First-principles data

## Ca5Au2 (C2/c), -1.2% uniaxial strain along [010]
PBEsol results
average volume per atom: 30.5 A^3/atom
observed: unstrained Ca5Au2 (C2/c): volume 31.50 Å³/atom (diffraction)

## KAgO2 (Pmmm)
SevenNet-l3i5+D3(BJ) (machine-learned potential) results
average volume per atom: 16.1 A^3/atom

## ordered Zr0.25Ti0.75S2 (R-3m, rhombohedral), at a pressure of 1.5 GPa
PET-OMat-S (machine-learned potential) results
average volume per atom: 20.2 A^3/atom

## MgZn2O3 (P-3m1), -0.8% biaxial strain in the (0001) plane
HSE06 results
average volume per atom: 9.5 A^3/atom

## HgSeCl (P-1, triclinic)
r²SCAN+rVV10 results
average volume per atom: 26.9 A^3/atom

## akimotoite (MgSiO3) (R-3, rhombohedral)
PBE results
average volume per atom: 9.1 A^3/atom
observed: volume 8.75 Å³/atom (diffraction)

## CaP2O6 (C2/m)
LDA results
average volume per atom: 12.9 A^3/atom
observed: CaP2O6 (Cc): volume 13.07 Å³/atom (296 K, diffraction)

## RbMgSbCl6 (P312)
AM05 results
average volume per atom: 32.4 A^3/atom

## NaLiScF5 (C2/c, monoclinic)
r2SCAN results
average volume per atom: 13.1 A^3/atom

## Mn5Ge3 (I4/mcm, tetragonal)
PBEsol results
average volume per atom: 12.4 A^3/atom

## AgAuTe2Se2 (P2/c, monoclinic)
r²SCAN+rVV10 results
average volume per atom: 25.8 A^3/atom

## Al3PAs2 (P3m1)
LDA results
average volume per atom: 21.5 A^3/atom